Simulation summary

We ran r2SCAN+rVV10 on YPt2Ge in Pnma and found that its average volume per atom is 18.0 Å^3/atom.

We ran DFT (r2SCAN) on Pd13Ge2 in C2/m and found that its average volume per atom is 14.8 Å^3/atom.

We ran PET-OMat-S (machine-learned potential) on W$_2$MoAl$_7$Co in Cm, No. 8 and found that its average volume per atom is 14.7 Å^3/atom.

When TiWNiAl$_5$ in P2, No. 3 (-1.5% axial strain in the [010] direction) is calculated with EAM (force field) (remark: doubtful: it relaxed to a cell whose proportions differ from the given one's by over 8%), the average volume per atom is 16.0 Å^3/atom.

We ran rev-vdW-DF2 on SrH$_2$Se$_2$ in C2/m, No. 12 and found that its average volume per atom is 24.8 Å^3/atom.

We ran DFT-PBEsol on Ti$_2$C (dititanium carbide) in P$\bar{3}$m1, No. 164 and found that its average volume per atom is 12.9 Å^3/atom.

We ran vdW-DF-cx on columbite calcium metaniobate and found that its average volume per atom is 12.4 Å^3/atom. Experiment gives it a volume of 12.41 Å³/atom (diffraction).

We ran DFT (r2SCAN) on YbMgH$_4$ in Cmc2$_1$, No. 36 and found that its average volume per atom is 10.6 Å^3/atom.

We ran DFT (r2SCAN) on Ni$_7$AgIn$_4$ in Imm2, No. 44 and found that its average volume per atom is 14.3 Å^3/atom.

We ran DFT (r2SCAN) on AsPO$_4$ in Cmcm, No. 63 and found that its average volume per atom is 13.1 Å^3/atom. When AsPO4 (Pnma) is measured, the volume is 12.71 Å³/atom (diffraction).

We ran r2SCAN+U on TmCrO$_4$ in I4$_1$22, No. 98 and found that its average volume per atom is 12.7 Å^3/atom. As measured, TmCrO4 (I41/amd) has a volume of 12.74 Å³/atom (diffraction).

We ran DFT (r2SCAN) on MnAl2SnO6 in R3 and found that its average volume per atom is 10.0 Å^3/atom.

We ran MACE-MPA-0+D3(BJ) (machine-learned potential) on nitronium nitrate (dinitrogen pentoxide) in P6$_3$/mmc, No. 194 (pressure: 0.5 GPa) and found that its average volume per atom is 12.3 Å^3/atom. Measurements on N2O5 (P63/mmc) at ambient pressure find a volume of 11.89 Å³/atom (diffraction).

When Au2PdSn in I-4m2 is calculated with MACE-MPA-0 (machine-learned potential), the average volume per atom is 18.4 Å^3/atom.

We ran r2SCAN+U on brannerite PuTi$_2$O$_6$ and found that its average volume per atom is 12.4 Å^3/atom.

We ran DFT-PBEsol on Ta$_5$VPt$_2$ in P$\bar{4}$m2, No. 115 (ferromagnetically ordered) and found that its average volume per atom is 16.4 Å^3/atom.